- TbBS3 (Pna21, 20 atoms per cell, 298 K, diffraction): unit cell volume (measured) 381.9 Å³
- Zn2TiO4 (alloy, Fd-3m, Z = 8, neutron powder diffraction): unit cell volume (measured) 607.9 Å³
- Tl2Cu3Se6O18 (P-1, Z = 1, diffraction): unit cell volume (measured) 411.5 Å³
- Ga3Nb (D022, I4/mmm, Z = 2): unit cell volume (measured) 125.4 Å³
- Cu12As4S13 (tennantite, I-43m, 58 atoms per cell): unit cell volume (measured) 1064 Å³
- La8NiGe5 (Pmmn, 112 atoms per cell, diffraction): unit cell volume (measured) 3252 Å³
- LaNi2Ge2 (ThCr2Si2-type body-centred tetragonal, I4/mmm, Z = 2, 300 K, powder XRD): unit cell volume (measured) 173.5 Å³
- Dy2Sn2O7 (Fd-3m, 88 atoms per cell, experimental value quoted from Denisova et al.): unit cell volume (measured) 1125 Å³